DFT results

rhombohedral CNI [R3m]
functional: HSE06+D3
highest zone-centre vibrational wavenumber from HSE06, excluding the LO shift: 2280 1/cm
HSE06-calculated scattering efficiency S of the strongest Raman band above 50 cm⁻¹: 440.5 10⁻⁹ per cm and steradian
area of the dominant Raman line normalised to that of the whole spectrum, from the HSE06 hybrid functional: 40 %
HSE06 Raman efficiency summed over all non-longitudinal modes above 50 cm⁻¹: 1114.0 10⁻⁹ per cm and steradian
lab value: highest zone-centre phonon 2172 cm⁻¹ (78 K, Raman)

tetragonal Au2BaSe2 [I4_1/amd]
functional: HSE06
highest zone-centre vibrational wavenumber from HSE06, excluding the LO shift: 239 1/cm
HSE06-calculated scattering efficiency S of the strongest Raman band above 50 cm⁻¹: 464.3 10⁻⁹ per cm and steradian
HSE06 Raman efficiency summed over all non-longitudinal modes above 50 cm⁻¹: 739.9 10⁻⁹ per cm and steradian
area of the dominant Raman line normalised to that of the whole spectrum, from the HSE06 hybrid functional: 63 %
frequency of the highest-intensity Raman-active mode at the HSE06 level: 207 1/cm